Computed values

crystal; symmetry; system; method; remark; result; expt.
Sr3BiAlO6; P21/c; at 600 K; DFT (r2SCAN); -; "lattice thermal conductivity 2.0 W/(m K); isotopically pure lattice thermal conductivity 2.0 W/(m K); lattice thermal conductivity in 100 nm grains 1.7 W/(m K); lattice thermal diffusivity 0.76 mm²/s; isochoric heat capacity 2.64 MJ/(m³ K); heat capacity weighted anharmonic linewidth percent of frequency 5.6"; -
Zr5Al3N; P63/mcm; (0001) surface; DFT (r2SCAN); -; surface energy 1.90 J/m²; -
Ti3V2W(PO4)6; R3; -; r2SCAN+U; -; "log moment slope with log volume 0.23; hydrostatic bulk modulus 132 GPa"; -
monoclinic HfO2; -; hydrogen-titanium pair (H_i–Ti_Hf); hybrid DFT (HSE06); shallow levels aren't counted; "highest stable charge 1 e; lowest stable charge -3 e"; -
Pd2MnIn; Pmmm; -; r2SCAN with spin–orbit coupling; -; "magnetic anisotropy constant 0.56 MJ/m³; magnetic anisotropy energy 0.22 meV per magnetic atom"; -
CaF2-type NiSi2; -; -; DFT (PBEsol); -; formation energy -0.45 eV per atom; formation enthalpy = -94.2 kJ/mol (298 K)
wurtzite GaN; P63mc; Be on Ga's site next to Mg on Ga's site; hybrid DFT (HSE06); the host may rearrange around Be_Ga–Mg_Ga(+1); binding energy (positive if they attract) (Fermi level at the valence band's top) 0.70 eV; -
CoNiAl2; Fm-3m; on the lattice of NiAgAl2; AM05; -; "density of states within about 0.2 eV of the Fermi level 0.749 states/eV per atom; mean Fermi velocity 3.660 10⁵ m/s; spin polarisation near the Fermi level -20.24 %; largest spin moment on one atom 0.458 μB"; -
α-quartz SiO2; -; arsenic-aluminum pair (As_Si–Al_Si); hybrid DFT (HSE06); -; "transition level above valence band (+1/0) 0.43 eV; transition level below conduction band (+1/0) 7.35 eV; transition level above valence band (0/-2) 5.52 eV; transition level below conduction band (0/-2) 2.27 eV"; -
ordered Hg0.5Zn0.5S; Pmc21; -; DFT (r2SCAN); -; "electron mass (along c) 0.12 m_e; electron mass (along a) 0.13 m_e; electron mass (along b) 0.14 m_e"; -
Rh2Pt; P-3m1; -; DFT (r2SCAN); -; "interband ε2 (0.5 eV) 185; interband ε2 (0.75 eV) 90; interband ε2 (1 eV) 62; interband ε2 (1.25 eV) 50; interband ε2 (1.5 eV) 37; interband ε2 (2 eV) 28"; -
PbO on BiOBr; -; -; HSE06 with r2SCAN's spin-orbit shift; -; "computed lower sheet's gap 3.08 eV; computed upper sheet's gap 3.56 eV"; -
HP2-SiS2; P21/c; aluminum-on-silicon substitution (Al_Si), site 4e at 0.37 0.13 0.0, in the growth that favours it most; r2SCAN with HSE06 band edges; further charges may be stable; formation energy with Fermi level in mid gap 0.21 eV; -
Zr0.56Ba0.44O1.56 glass; -; -; r2SCAN+rVV10; a learned potential made the glass; "Cahill-Pohl minimum thermal conductivity at 300 K 0.72 W/(m K); Cahill-Pohl minimum thermal conductivity at high temperature 0.78 W/(m K); longitudinal speed of sound 4.54 km/s; transverse speed of sound 2.32 km/s"; -
Pb2VO(PO4)2; P21/c; -; r2SCAN+U; -; "Neel temperature 2.2 K; mean field temperature 5.1 K; Curie Weiss temperature 1.9 K; magnon bandwidth 4.5 meV; fastest magnon speed 1.2 km/s"; Néel temperature = 3.5 K (by neutron diffraction, on a single crystal)
Sr2Ir2GaSn3; Cm; -; DFT (r2SCAN); -; "interband ε2 (0.5 eV) 44; interband ε2 (0.75 eV) 34; interband ε2 (1 eV) 24; interband ε2 (1.25 eV) 18; interband ε2 (1.5 eV) 18; interband ε2 (2 eV) 12"; -
Ca3Pd2Ga9; Immm; -; DFT (r2SCAN); -; "interband ε2 (3 eV) 15; interband ε2 (5 eV) 6.7"; -
Rb3Cr(O2)4; I-42m; -; r2SCAN with spin–orbit coupling; -; spin magnetisation 0.06 T; -
Sc4Cr5Re2O28; P1; -; hybrid DFT (HSE06); -; "computed least direct gap 3.65 eV; computed band gap with spin-orbit coupling 3.65 eV"; -
Pd2BiAs; R-3m; -; DFT (r2SCAN); -; states at the Fermi level 0.42 per eV per atom; -
ThGeTe; I4/mmm; -; derived from the RPA on the volume (on r2SCAN's orbitals); -; density by the RPA 8.93 g/cm³; ThGeTe (tetragonal): density = 8.97 g/cm³ (powder, X-ray density)
Mg8Zn2Sn; C2/m; -; DFT (r2SCAN); -; resistivity times mean free path along worst axis 15.1 ×10⁻¹⁶ Ω m²; -
ZnWO4; P21/c; (001) surface, 5.1 Å film; HISS; -; surface electron affinity 4.05 eV; -
C7H3NO4Pb; P21/c; -; r2SCAN+rVV10 shifted to the HSE06 gap; -; "onset of direct absorption at 1 per μm 4.23 eV; computed onset above band gap 0.33 eV; onset of direct absorption at 10 per μm 4.84 eV; direct absorption at 589 nm 0.00 per μm; efficiency of an ideal solar cell 0.5 μm thick by direct absorption 0.0 %"; -